Computed values

We ran DFT-PBEsol on Au1 Cr1 Te4 in P2/m and found that its volume is 26.1 Å³/atom.
When Po in P3_221 is calculated with SCAN+rVV10 (remark: doubtful: it relaxed to a cell whose proportions differ from the given one's by over 8%), the volume is 35.3 Å³/atom. Experimentally, Po (Pm-3m) has a volume of 37.43 Å³/atom (283 K, diffraction).
When C14H12O8S4 in P-1 ((001) plane strained biaxially by -2%) is calculated with HSE06+D3, the volume is 11.2 Å³/atom. Measurements on unstrained C14H12O8S4 (P-1) find a volume of 11.43 Å³/atom (100 K, diffraction).
We ran r2SCAN+U on Cu2 Mo1 O5 in C2/m and found that its volume is 13.4 Å³/atom.
We ran DFT-r2SCAN on Al2 Ce5 Ru3 in R3 and found that its volume is 23.0 Å³/atom.
We ran r2SCAN+SOC on CdHgZn2Se4 in I-4 and found that its volume is 25.6 Å³/atom.
When Cd1 Li2 Sn1 Te4 in I-4 is calculated with rVV10, the volume is 33.8 Å³/atom.
We ran r2SCAN+rVV10 on KBe2NpBr8 in R-3 and found that its volume is 29.3 Å³/atom.
We ran B3LYP on monoclinic KLuW2O8 and found that its volume is 13.4 Å³/atom. Measurements on it find a volume of 12.78 Å³/atom (293 K, diffraction).
We ran rev-vdW-DF2 on rhombohedral BN (-1% strain applied along the [11-20] axis) and found that its volume is 8.8 Å³/atom. Measurements on unstrained BN (F-43m) find a volume of 5.91 Å³/atom (diffraction).
We ran DFT-r2SCAN on Br1 C2 Sc2 Ta1 in R-3m and found that its volume is 16.1 Å³/atom.
When Ga1 N2 Sc1 in Pmmn is calculated with PET-OMAD-S (machine-learned potential), the volume is 10.3 Å³/atom.
When SrCu2Al3 in P6/mmm is calculated with DFT-r2SCAN, the volume is 17.9 Å³/atom.
When Ag7 Pb1 in Fm-3m is calculated with DFT-PBEsol, the volume is 17.9 Å³/atom.
We ran DFT-r2SCAN on FeCuSb in C2/m and found that its volume is 16.5 Å³/atom.
When Cd1 Ga2 N2 O4 Zn3 in P1 (-1.5% strain applied along the [100] axis) is calculated with PET-MAD-S 1.6 (machine-learned potential), the volume is 12.2 Å³/atom.
When ZrGeO4 in Cmmm is calculated with WC, the volume is 11.1 Å³/atom. As measured, ZrGeO4 (I41/a) has a volume of 10.41 Å³/atom (diffraction).
When Ge3 Nb2 Zr2 in C2/m is calculated with DFT-r2SCAN, the volume is 18.5 Å³/atom.
When 2H-WS2 in P63/mmc (-4.5% uniaxial strain along [1-100]) is calculated with r2SCAN+rVV10, the volume is 17.6 Å³/atom. Measurements on unstrained WS2 (P63/mmc) find a volume of 17.68 Å³/atom (diffraction).
We ran r2SCAN+rVV10 on BiHg3SeS3Br in P63mc and found that its volume is 26.5 Å³/atom.
When Sr2In2Ga in C2/m is calculated with DFT-r2SCAN, the volume is 30.3 Å³/atom.
When Ir2 Ti2 Y1 in Fmmm is calculated with HISS, the volume is 19.0 Å³/atom.
When HfNb in Imma is calculated with DFT-r2SCAN, the volume is 20.1 Å³/atom.
We ran r2SCAN+D3(BJ) on Ga4 S1 Se3 in P6_3mc (-1.2% strain applied along the [1-100] axis) and found that its volume is 23.6 Å³/atom.